We ran r2SCAN+rVV10 on r-BN (R3m) (+1% uniaxial strain along [11-20]) and found that its computed smallest direct gap is 5.337 eV. In the lab, BN (hexagonal (h-BN), P63/mmc) shows a smallest direct gap of 6.45 eV (film, doped, 300 K, photocurrent excitation spectroscopy).
We ran PBEsol+D3(BJ) on ordered Sn$_{0.5}$Si$_{0.5}$O$_2$ (Cmmm, #65) and found that its computed smallest direct gap is 2.154 eV.